First-principles data

compound, symmetry, case, functional, remark, result, measured
Li3TbY2S6, C2/m, -, DFT-r2SCAN, -, electron band mass 0.49 m₀, -
SrCuZnP₂O₈, P1̄, -, r2SCAN+U+rVV10, the magnetic order is undecided, total magnetic moment per atom 0.00 μ_B/atom, -
MoScC₂, P6₃/mmc, -, DFT-PBEsol, -, E_f -0.46 eV/atom, -
NiMgP, Pnma, -, DFT-r2SCAN, -, E_f -0.65 eV/atom, -
Ga₄Ni₉Mn₃, P4/mmm, -, DFT-r2SCAN, -, degree of elongation of the equilibrium particle shape 1; flatness of the Wulff polyhedron 1.03; Wulff-averaged surface energy 1.813 J/m2; energy of formation for a particle 5 nanometres in size -0.181 eV/atom; degree of sphericity of the equilibrium crystal habit 0.92, -
TlICl₄, I4/mcm, -, DFT-HSE06, -, calculated Eg 2.57 eV, -
Ba3CaRhO6, R-3c, -, PBEsol+U, -, max. polar LO freq. 559 cm-1, -
Zr₃O₃N₂, Cm, "O on the N site, site 2a at 0.56 0 0.36", DFT-HSE06, further charges may be stable, charge-state transition level (+1/0) referenced to the VBM 3.84 eV; donor ionization energy (+1/0) 0.04 eV, -
GaAu₃Cu₂, Cmmm, -, DFT-r2SCAN, -, mean net atomic charge of Cu from Bader analysis 0.37 e; mean net atomic charge of Au from Bader analysis -0.49 e; mean net atomic charge of Ga from Bader analysis 0.73 e, -
Ta4Ni3Te16, C2/m, -, r2SCAN+rVV10, -, avg. Bader vol. (Ni) 12.9 Å3; avg. Bader vol. (Ta) 14.8 Å3; avg. Bader vol. (Te) 32.0 Å3, -
Th₂CeNa₃Te₆, C2/m, -, r2SCAN+rVV10, -, shortest Na–Te distance 3.17 Å; shortest Th–Te distance 3.17 Å; shortest Ce–Te distance 3.21 Å, -
Au₃PdZr₂, P4mm, -, DFT-PBEsol, -, lowest Γ-point phonon frequency excluding acoustic modes (imaginary reported as negative) 66.41 cm-1, -
SrLu2F8, C2/m, -, DFT-r2SCAN, has imaginary modes; without LO-TO splitting, highest phonon wavenumber at q = 0 (without LO–TO splitting) 472 cm-1, -
Ag₃MnSe₄, I4̄2m, "(100)-oriented surface, 14.6 Å film", AM05, -, total magnetic moment per atom 0.27 μ_B/atom, -
HfGa2-type Al₂Ti, -, "Ag substitutional on Al (next to 8 Al and 4 Ti), 1 in 16", PET-OMAD-S (machine-learned potential), -, substitutional energy 0.51 eV, -
NbAu₃Te₄, P4̄3m, "I substitutional on Te, in the growth that favours it most", r2SCAN+rVV10 with HSE06 band edges, -, formation energy (EF = Eg/2) 2.00 eV, -
Li₂O, Fm3̄m, -, PBE0, -, volume 7.9 Å^3/atom, volume = 8.23 Å³/atom (diffraction)
AlGaCu₂Ni₂Zr₂, P4̄m2, -, DFT-r2SCAN, -, density of states at the Fermi level 0.37 per eV per atom, -
Cu3Ga2P4, R3m, -, r2SCAN+rVV10, -, E_f -0.24 eV/atom, -
PuAgCa₂O₆, C2/m, -, DFT-r2SCAN, -, electron band mass 6.60 m₀, -
NaAsS₂, P2₁/c, -, PBE0, -, unit-cell edge length a 5.946 Å; unit-cell parameter b 11.657 Å; unit-cell parameter c 5.592 Å; β angle 89.58 degrees, -
Sr₃SbAs, P2₁/c, -, r2SCAN and r2SCAN+rVV10, -, total (electronic + ionic) dielectric constant 15.5, -
Cu₂RhW, P4/mmm, -, SG4, -, lowest Γ-point phonon frequency excluding acoustic modes (imaginary reported as negative) 121.7 cm-1, -
Au₂Te₃Se, P1̄, -, r2SCAN+rVV10, -, density of states at the Fermi level 0.44 per eV per atom, -
Zr₂ScSb₂, P4/mbm, -, DFT-r2SCAN, -, Vzz at the Sc nucleus -1.98 ×10²¹ V/m²; EFG asymmetry parameter η at the Sc site 0.00; modulus of the scandium nuclear quadrupole coupling e²Qq/h 10.5 MHz; frequency of the uppermost Sc NQR line 2.26 MHz; Vzz at the Zr nucleus -5.86 ×10²¹ V/m²; EFG asymmetry parameter η at the Zr site 0.10, -
Ga₂Ba₃Sb₄, C2/m, -, HSE06 + spin-orbit coupling, -, undoped thermopower S at 600 K with relaxation time inversely proportional to the DOS -23 uV/K; undoped thermopower S at 900 K with relaxation time inversely proportional to the DOS -38 uV/K, -
HoFeO3, Pnma, -, r2SCAN+U and HSE06, -, max. polar LO freq. 671 cm-1, -
AlRu₆Si₅, Immm, -, DFT-r2SCAN, -, mean net atomic charge of Ru from Bader analysis -1.00 e; mean net atomic charge of Al from Bader analysis 2.20 e; mean net atomic charge of Si from Bader analysis 0.77 e, -
CoRuLaSi₂, I4̄m2, -, DFT (LDA), -, N(E) within ~0.2 eV of EF 0.531 states/eV per atom, -
Zn₂TiMg, Fm3̄m, -, PET-MAD-S 1.6 (machine-learned potential), -, volume 15.9 Å^3/atom, -
TaSmNaKO₅, P4/nmm, Na on the K site, r2SCAN with HSE06 band edges, 4f levels left out, charge-state transition level (+1/0) referenced to the VBM 0.98 eV; donor ionization energy (+1/0) 4.10 eV, -
Ga₂Cs₄Se₅, P1̄, -, r2SCAN+rVV10, -, n-type DOS effective mass 1.6 m₀; conduction band effective density of states Nc at 300 K 5.1e+19 per cm³; splitting between the lowest and second-lowest conduction bands 0.03 eV; mh 9.4 m₀; mdh* 8.7 m₀; effective valence band density of states (300 K) 6.4e+20 per cm³, -